DFT results

formula & space group & system & experiment & theory & remark & result \\
\hline
Au1 I1 Te1 & P2$_{1}$/c & - & - & r2SCAN+rVV10 & - & shear elastic modulus 8.5 GPa; Young's modulus of elasticity 22.4 GPa; Poisson's ratio 0.31; mass density 7.62 g/cm³; bulk modulus (K) 16.5 GPa; universal anisotropy index A^U 3.0 \\
Mn7Co & Im-3m & - & - & r²SCAN & - & wavelength of the reflectance dip 490 nm; dip reflectivity R$_{dip}$ 39 % \\
Mg4CuGa5 & I4 & - & - & r²SCAN & - & V$_{zz}$ at the Mg nucleus -1.04 ×10²¹ V/m²; η of the EFG at Mg 0.96; size of the Mg NMR quadrupolar coupling C$_{Q}$ 5.03 MHz; highest Mg NQR frequency 1.34 MHz; V$_{zz}$ at the Cu nucleus -3.58 ×10²¹ V/m²; η of the EFG at Cu 0.00 \\
Ca2 Ga4 Si1 Zn3 & P$\bar{4}$m2 & - & - & r²SCAN & - & unscreened free-carrier plasma energy ħω_p 5.03 eV; smallest eigenvalue of the unscreened plasma frequency tensor 1.60 eV; energy of the lowest plasmon mode 13.46 eV; absorptance averaged over the solar spectrum in the opaque limit 39 %; visible light transmittance of a 10 nm film 16 %; width of the photon-energy range with hyperbolic dispersion 0.32 eV \\
CaSnCl6 & R-3 & - & - & r²SCAN & - & formation energy from the elements -1.71 eV per atom \\
F7 Sm1 Zr1 & P2$_{1}$/c & - & - & r²SCAN & - & density-of-states mass of conduction electrons 11 mₑ; N$_{C}$ (300 K) 9.1e+20 per cm³; CB1–CB2 separation 0.00 eV; valence-band hole effective mass 28 mₑ; m*$_{DOS}$,h 19 mₑ; hole effective density of states (Nv) at room temperature 2e+21 per cm³ \\
As2 Ga2 In5 P5 & Imm2 & - & - & HSE & - & theoretical largest spacing between adjacent energy levels near the Fermi level 1.123 eV; theoretical E$_{gap}$ (HOMO-LUMO) 1.123 eV \\
amorphous C75B20Si5 at 2.945 g/cm³ & - & - & - & r2SCAN+rVV10 & a learned potential made the glass & Cahill minimum lattice thermal conductivity at room temperature 1.9 W/mK; high-temperature limit of the Cahill-Pohl minimum thermal conductivity 4.6 W/mK; longitudinal sound velocity v$_{l}$ 14.0 km/s; v$_{T}$ 8.41 km/s \\
Fddd TiGe2(001) on F-43m ZnTe(110) & - & - & - & r2SCAN+rVV10 with HSE06 band edges & this method failed a lab check: a barrier's change between two metals on one substrate & Φ$_{Bn}$ 0.97 eV; Φ$_{Bp}$ 1.06 eV \\
hafnium silicon lanthanum oxide glass (Hf$_{0.5}$Si$_{0.29}$La$_{0.21}$O$_{1.895}$) & - & - & - & r2SCAN+rVV10 & a learned potential made the glass; this method failed its lab check; its conductivities tend to be low & Allen–Feldman thermal conductivity κ$_{AF}$ at T = 600 K 0.782 W/mK \\
Bi5 I1 O7 & C2/m & - & - & r2SCAN+rVV10 & - & electron occupation of the 5p subshell per iodine atom 5.5; band center ε_5p − E$_{VBM}$ of occupied I states -0.94 eV \\
L12 Cu$_{3}$Ag & Pm$\bar{3}$m & - & - & DFT-LDA & - & B$_{0}$ 172 GPa \\
Ba3 Ge2 Pd4 & C2/m & - & - & r²SCAN & - & unscreened free-carrier plasma energy ħω_p 3.22 eV; smallest eigenvalue of the unscreened plasma frequency tensor 1.23 eV; energy of the lowest plasmon mode 9.93 eV; absorptance averaged over the solar spectrum in the opaque limit 47 %; visible light transmittance of a 10 nm film 38 %; width of the photon-energy range with hyperbolic dispersion 0.48 eV \\
Co1 O6 Sr2 Ta1 & C2/m & - & - & r2SCAN+U & - & E$_{hull}$ 0.0 meV atom⁻¹; mass density 7.23 g/cm³; formation energy per atom including spin-orbit coupling -2.869 eV per atom \\
As5 Ca3 Cu6 & Pmmn & - & - & r²SCAN & - & mean atomic volume 17.5 Å3/atom \\
Cu9 In2 Sc1 & C2/m & v$_{Cu}^{0}$ (site 1 of 3), relative to the pure elements, supercell of 36 atoms & - & r2SCAN+D3(BJ) & - & formation energy 0.53 eV \\
Cs1 O4 Pa1 Rb1 & I4mm & - & - & r²SCAN & - & average QTAIM atomic volume of Cs 34.4 Å³; average QTAIM atomic volume of Rb 26.9 Å³; average QTAIM atomic volume of Pa 15.3 Å³; average QTAIM atomic volume of O 16.6 Å³ \\
Pb2BO3Br & P321 & - & - & optB88-vdW & - & mean atomic volume 20.8 Å3/atom \\
Ba2 Ga1 S5 Y1 & P$\bar{1}$ & conduction electrons & - & r2SCAN + spin-orbit coupling & - & Seebeck coefficient α for a doping density of 1e+18/cm³ at 600 K -531 μV K⁻¹; Seebeck coefficient α for a doping density of 1e+19/cm³ at 600 K -334 μV K⁻¹; Seebeck coefficient α for a doping density of 1e+20/cm³ at 600 K -153 μV K⁻¹; Seebeck coefficient α for a doping density of 1e+21/cm³ at 600 K -33 μV K⁻¹ \\
L12 MnPt$_{3}$ & - & - & volume 14.83 Å³/atom (diffraction) & HSE12s & - & mean atomic volume 15.1 Å3/atom \\
tetragonal silicon disulfide & - & Si$_{i}$, at the chemical potential limit most favorable to the defect & - & r2SCAN with HSE06 band edges & - & E$_{f}$(q = +4, E$_{F}$ = E$_{VBM}$) -1.28 eV; E$_{f}$(q = +3, E$_{F}$ = E$_{VBM}$) -1.01 eV; E$_{f}$(q = +2, E$_{F}$ = E$_{VBM}$) -0.72 eV; E$_{f}$(q = +1, E$_{F}$ = E$_{VBM}$) 1.49 eV; E$_{f}$(q = 0, E$_{F}$ = E$_{VBM}$) 3.43 eV; E$_{f}$(q = -1, E$_{F}$ = E$_{VBM}$) 5.96 eV \\
In6ReO12 & R-3 & - & - & HSE & - & high-frequency dielectric constant 4.77; refractive index 2.18; optical anisotropy Δn 0.065; electronic zero-frequency reflectivity R(0) 0.138; electronic polarizability 31.1 Å³ per formula unit \\
Magnéli phase tetratitanium heptoxide & - & - & volume 10.57 Å³/atom (diffraction) & HSE & - & mean atomic volume 10.7 Å3/atom \\
As1 Cs2 Rb1 & P6$_{3}$/mmc & - & - & r2SCAN+rVV10 & without LO-TO splitting & maximum zone-center phonon frequency (no LO-TO splitting) 104 1/cm \\